{"formula": "monoclinic Ba₃Ga₂Sn₄", "sg": "C2/m, #12", "xc": "r²SCAN", "single-crystal elastic constant C46 [GPa]": 2.0}
{"formula": "monoclinic As₃Se₄", "sg": "C2/m, #12", "xc": "r²SCAN+rVV10", "remark": "elastically unstable", "single-crystal elastic constant C11 [GPa]": 114, "single-crystal elastic constant C12 [GPa]": 31.8, "single-crystal elastic constant C13 [GPa]": 18.4, "single-crystal elastic constant C22 [GPa]": 80.7, "single-crystal elastic constant C23 [GPa]": 20.5, "single-crystal elastic constant C33 [GPa]": 38.0}
{"formula": "monoclinic NbSeI₃", "sg": "C2/c, #15", "xc": "r²SCAN+rVV10", "single-crystal elastic constant C44 [GPa]": 9.1, "single-crystal elastic constant C55 [GPa]": 9.8, "single-crystal elastic constant C66 [GPa]": 2.4, "single-crystal elastic constant C15 [GPa]": -4.1, "single-crystal elastic constant C25 [GPa]": -1.2, "single-crystal elastic constant C35 [GPa]": -4.9}
{"formula": "monoclinic SrRuO₃ (monostrontium ruthenate)", "sg": "C2/m, #12", "xc": "r²SCAN", "single-crystal elastic constant C46 [GPa]": 0.4}
{"formula": "trigonal BaB₁₂H₁₂ (barium closo-dodecaborate)", "sg": "P31c, #159", "xc": "r²SCAN", "single-crystal elastic constant C11 [GPa]": 29.8, "single-crystal elastic constant C12 [GPa]": 13.7, "single-crystal elastic constant C13 [GPa]": 11.1, "single-crystal elastic constant C33 [GPa]": 34.0, "single-crystal elastic constant C44 [GPa]": 9.2, "single-crystal elastic constant C15 [GPa]": -0.5}
{"formula": "tetragonal Sc₅PtAg₄", "sg": "P4/mmm, #123", "xc": "r²SCAN", "single-crystal elastic constant C11 [GPa]": 134, "single-crystal elastic constant C12 [GPa]": 82.6, "single-crystal elastic constant C13 [GPa]": 81.0, "single-crystal elastic constant C33 [GPa]": 127, "single-crystal elastic constant C44 [GPa]": 47.5, "single-crystal elastic constant C66 [GPa]": 45.2}
{"formula": "monoclinic ordered Sr₀.₅Ca₀.₅Sb₂", "sg": "Pm, #6", "xc": "r²SCAN+rVV10", "single-crystal elastic constant C44 [GPa]": 28.4, "single-crystal elastic constant C55 [GPa]": 13.0, "single-crystal elastic constant C66 [GPa]": 32.9, "single-crystal elastic constant C15 [GPa]": 8.3, "single-crystal elastic constant C25 [GPa]": -5.7, "single-crystal elastic constant C35 [GPa]": 4.3}
{"formula": "rhombohedral Sc₄Pd₃Sn", "sg": "R-3m, #166", "xc": "r²SCAN", "single-crystal elastic constant C11 [GPa]": 149, "single-crystal elastic constant C12 [GPa]": 100, "single-crystal elastic constant C13 [GPa]": 76.3, "single-crystal elastic constant C33 [GPa]": 169, "single-crystal elastic constant C44 [GPa]": 33.5, "single-crystal elastic constant C14 [GPa]": -4.4}
{"formula": "monoclinic BaAl₂GeO₆", "sg": "C2/c, #15", "xc": "r²SCAN", "single-crystal elastic constant C11 [GPa]": 31.1, "single-crystal elastic constant C12 [GPa]": 38.9, "single-crystal elastic constant C13 [GPa]": 48.8, "single-crystal elastic constant C22 [GPa]": 125, "single-crystal elastic constant C23 [GPa]": 62.3, "single-crystal elastic constant C33 [GPa]": 227}
{"formula": "orthorhombic Ta₃Mo₂Ir", "sg": "Cmmm, #65", "xc": "r²SCAN", "single-crystal elastic constant C11 [GPa]": 397, "single-crystal elastic constant C12 [GPa]": 207, "single-crystal elastic constant C13 [GPa]": 180, "single-crystal elastic constant C22 [GPa]": 407, "single-crystal elastic constant C23 [GPa]": 171, "single-crystal elastic constant C33 [GPa]": 425}
{"formula": "monoclinic Sc₄Mg₅Ni₂", "sg": "P2/m, #10", "xc": "r²SCAN", "single-crystal elastic constant C44 [GPa]": 24.3, "single-crystal elastic constant C55 [GPa]": 22.9, "single-crystal elastic constant C66 [GPa]": 8.7, "single-crystal elastic constant C15 [GPa]": -3.6, "single-crystal elastic constant C25 [GPa]": 8.3, "single-crystal elastic constant C35 [GPa]": 7.8}
{"formula": "rhombohedral Tb₇RhBr₁₂", "sg": "R-3, #148", "xc": "r²SCAN+rVV10", "single-crystal elastic constant C11 [GPa]": 44.3, "single-crystal elastic constant C12 [GPa]": 13.6, "single-crystal elastic constant C13 [GPa]": 12.0, "single-crystal elastic constant C33 [GPa]": 18.3, "single-crystal elastic constant C44 [GPa]": 16.9, "single-crystal elastic constant C14 [GPa]": 7.2}
{"formula": "rhombohedral Sn₂AsTe", "sg": "R-3m, #166", "xc": "r²SCAN+rVV10", "single-crystal elastic constant C11 [GPa]": 86.4, "single-crystal elastic constant C12 [GPa]": 43.5, "single-crystal elastic constant C13 [GPa]": 47.1, "single-crystal elastic constant C33 [GPa]": 85.9, "single-crystal elastic constant C44 [GPa]": 28.7, "single-crystal elastic constant C14 [GPa]": 11.0}
{"formula": "orthorhombic ZrGaSn", "sg": "Cmcm, #63", "xc": "r²SCAN", "single-crystal elastic constant C44 [GPa]": 67.0, "single-crystal elastic constant C55 [GPa]": 102, "single-crystal elastic constant C66 [GPa]": 68.3}
{"formula": "monoclinic MgSnAsP", "sg": "Cc, #9", "xc": "r²SCAN+rVV10 and r²SCAN", "single-crystal elastic constant C44 [GPa]": 37.9, "single-crystal elastic constant C55 [GPa]": 37.9, "single-crystal elastic constant C66 [GPa]": 17.9, "single-crystal elastic constant C15 [GPa]": -0.4, "single-crystal elastic constant C25 [GPa]": 0.2, "single-crystal elastic constant C35 [GPa]": -0.6}
{"formula": "3R-moly disulfide", "sg": "R3m, #160", "xc": "r²SCAN+rVV10", "single-crystal elastic constant C11 [GPa]": 233, "single-crystal elastic constant C12 [GPa]": 61.9, "single-crystal elastic constant C13 [GPa]": 13.1, "single-crystal elastic constant C33 [GPa]": 44.7, "single-crystal elastic constant C44 [GPa]": 16.1, "single-crystal elastic constant C14 [GPa]": 3.8, "experiment": "C33 48.32 GPa (3-layer polytype, Raman interlayer breathing modes), C44 16.9 GPa (3-layer polytype, Raman interlayer shear modes)"}
{"formula": "Ca3Pd4Ga7", "sg": "C2/m", "xc": "r²SCAN", "single-crystal elastic constant C11 [GPa]": 135, "single-crystal elastic constant C12 [GPa]": 58.0, "single-crystal elastic constant C13 [GPa]": 61.9, "single-crystal elastic constant C22 [GPa]": 134, "single-crystal elastic constant C23 [GPa]": 71.5, "single-crystal elastic constant C33 [GPa]": 117}
{"formula": "tetragonal TbB₂C₂", "sg": "P4/mbm, #127", "xc": "r²SCAN", "single-crystal elastic constant C11 [GPa]": 527, "single-crystal elastic constant C12 [GPa]": 207, "single-crystal elastic constant C13 [GPa]": 46.8, "single-crystal elastic constant C33 [GPa]": 237, "single-crystal elastic constant C44 [GPa]": 99.5, "single-crystal elastic constant C66 [GPa]": 185}
{"formula": "orthorhombic La₃Ir₃Si₇", "sg": "Amm2, #38", "xc": "r²SCAN", "single-crystal elastic constant C44 [GPa]": 62.4, "single-crystal elastic constant C55 [GPa]": 66.5, "single-crystal elastic constant C66 [GPa]": 54.2}
{"formula": "triclinic C₁₃H₁₆N₂O₂S", "sg": "P-1, #2", "xc": "r²SCAN+rVV10", "single-crystal elastic constant C45 [GPa]": -4.3, "single-crystal elastic constant C46 [GPa]": -3.0, "single-crystal elastic constant C56 [GPa]": 1.7}
{"formula": "cubic Ru₃Be₁₇", "sg": "Im-3, #204", "xc": "r²SCAN", "single-crystal elastic constant C11 [GPa]": 326, "single-crystal elastic constant C12 [GPa]": 74.5, "single-crystal elastic constant C44 [GPa]": 126}
{"formula": "monoclinic YMg₁₁Ag", "sg": "C2/m, #12", "xc": "r²SCAN", "single-crystal elastic constant C46 [GPa]": 0.3}
{"formula": "Li4PbMnO6", "sg": "C2", "xc": "r²SCAN+U", "single-crystal elastic constant C11 [GPa]": 225, "single-crystal elastic constant C12 [GPa]": 74.9, "single-crystal elastic constant C13 [GPa]": 36.2, "single-crystal elastic constant C22 [GPa]": 182, "single-crystal elastic constant C23 [GPa]": 29.8, "single-crystal elastic constant C33 [GPa]": 180}
{"formula": "Li2BeSiO4", "sg": "C2221", "xc": "r²SCAN", "single-crystal elastic constant C44 [GPa]": 94.0, "single-crystal elastic constant C55 [GPa]": 86.8, "single-crystal elastic constant C66 [GPa]": 48.6}